crystal & symmetry & theory & estimated lowest 4f→5d absorption energy of Ce³⁺ [eV] \\
\hline
GdLiCl₄ & I4₁/a & PBEsol ΔSCF, scaled to measurement & 3.66 \\
Gd₆O(CO₃)₆(OH)₄ & P3 & PBEsol ΔSCF, scaled to measurement & 3.65 \\